Simulation summary

Within r²SCAN+rVV10, AgBa<sub>4</sub>I<sub>2</sub>Br (space group P2/m, #10) is found to have a net magnetic moment of 0.00 μB per atom.
Within r2SCAN meta-GGA, CuNiDySi<sub>2</sub> (space group I-4m2, #119) (remark: 4f moments left out) is found to have a net magnetic moment of 0.00 μB per atom.
Within r2SCAN meta-GGA, PuRb<sub>2</sub>O<sub>2</sub>Cl<sub>4</sub> (space group C2/m, #12) is found to have a net magnetic moment of 0.22 μB per atom.
ordered Ga<sub>0.5</sub>Al<sub>0.5</sub>N (space group Pna2<sub>1</sub>, #33) was studied in r²SCAN+rVV10, where its net magnetic moment equals 0.00 μB per atom.
Within r2SCAN meta-GGA, Tc<sub>2</sub>Li<sub>3</sub>O<sub>6</sub> (space group C2/m, #12) is found to have a net magnetic moment of 0.00 μB per atom.
Ir<sub>3</sub>Mn (space group Cmmm, #65) was studied in r2SCAN meta-GGA, where its net magnetic moment equals 0.00 μB per atom.
Within r2SCAN meta-GGA, ZnCu<sub>2</sub>Gd<sub>3</sub>Sb<sub>4</sub> (space group I-42d, #122) (remark: the magnetic order is undecided) is found to have a net magnetic moment of 0.75 μB per atom.
Within r²SCAN+U, Cr<sub>2</sub>CaBa<sub>2</sub>O<sub>6</sub> (space group I4/mmm, #139) is found to have a net magnetic moment of 0.00 μB per atom.
Within r²SCANh, Sn<sub>6</sub>TiGa<sub>16</sub>NiO<sub>40</sub> (space group P1, #1) is found to have a net magnetic moment of 0.00 μB per atom.
Within r²SCAN+U, Mn<sub>2</sub>Na<sub>2</sub>Cl<sub>3</sub>F<sub>3</sub> (space group R32, #155) is found to have a net magnetic moment of 0.00 μB per atom.
Experiment gives CuSeO3 (Pnma) a saturation moment per atom of 0.14 μB (powder, magnetometry). copper(II) selenite (CuSeO<sub>3</sub>) (space group C2/m, #12) was studied in r²SCAN+rVV10, where its net magnetic moment equals 0.00 μB per atom.
Within SCAN, monoclinic chromium monosulfide (remark: in its own antiferromagnetic order) is found to have a net magnetic moment of 0.00 μB per atom.
Within DFT (PBEsol), MnFe2S4 (space group C2/m) (remark: doubtful: the cells may be in different spin or electronic states, so their differences needn't come from the stated change) is found to have a net magnetic moment of 0.00 μB per atom.
OsClF<sub>3</sub> (space group P-1, #2) was studied in r²SCAN+rVV10, where its net magnetic moment equals 0.00 μB per atom.
Within r2SCAN meta-GGA, Zr4CoPdAs2 (space group Pm) is found to have a net magnetic moment of 0.00 μB per atom.
Within r2SCAN meta-GGA, Mn<sub>3</sub>V<sub>2</sub> (space group I4/mmm, #139) is found to have a net magnetic moment of 0.00 μB per atom.
Within HSE06 hybrid DFT, Ti<sub>3</sub>GeO<sub>8</sub> (space group C222, #21) is found to have a net magnetic moment of 0.00 μB per atom.
Within r²SCAN+rVV10, MnPd7 (space group Fm-3m) is found to have a net magnetic moment of 0.84 μB per atom.
MgCoRh2 (space group P4/mmm) was studied in r2SCAN meta-GGA, where its net magnetic moment equals 0.95 μB per atom.
Within r2SCAN meta-GGA, Mo<sub>2</sub>Hf<sub>3</sub>Ge<sub>3</sub> (space group P6<sub>3</sub>/mcm, #193) is found to have a net magnetic moment of 0.00 μB per atom.
Within r²SCAN+rVV10, TaHfCuTe<sub>5</sub> (space group P-1, #2) is found to have a net magnetic moment of 0.00 μB per atom.
Sn<sub>6</sub>Co<sub>4</sub>Mn (space group Cm, #8) was studied in r2SCAN meta-GGA, where its net magnetic moment equals 0.00 μB per atom.
Within r²SCAN+rVV10, Mo<sub>3</sub>MgS<sub>4</sub> (space group P1, #1) is found to have a net magnetic moment of 0.00 μB per atom.
Within r²SCAN+U, V<sub>5</sub>Mg<sub>2</sub>O<sub>8</sub> (space group P4<sub>2</sub>/mmc, #131) is found to have a net magnetic moment of 0.00 μB per atom.
NpCeO<sub>2</sub>Te (space group I4mm, #107) was studied in r2SCAN meta-GGA, where its net magnetic moment equals 0.00 μB per atom.
TiYOF<sub>5</sub> (space group I4mm, #107) was studied in r2SCAN meta-GGA, where its net magnetic moment equals 0.00 μB per atom.
TlMnPuS3 (space group P21/m) was studied in r²SCAN+rVV10, where its net magnetic moment equals 0.00 μB per atom.
LaAcCr2O8 (space group I-4m2) was studied in r²SCAN+U, where its net magnetic moment equals 0.00 μB per atom.
Cs2HgF6 (space group P63mc) was studied in r2SCAN meta-GGA, where its net magnetic moment equals 0.00 μB per atom.
Within r2SCAN meta-GGA, Pt<sub>7</sub>Ni<sub>2</sub>Co<sub>2</sub> (space group P-1, #2) is found to have a net magnetic moment of 0.78 μB per atom.
AgPt<sub>4</sub> (space group Immm, #71) was studied in r2SCAN meta-GGA, where its net magnetic moment equals 0.20 μB per atom.
Within r²SCAN+rVV10, Ta<sub>2</sub>HfO<sub>7</sub> (space group Cm, #8) is found to have a net magnetic moment of 0.00 μB per atom.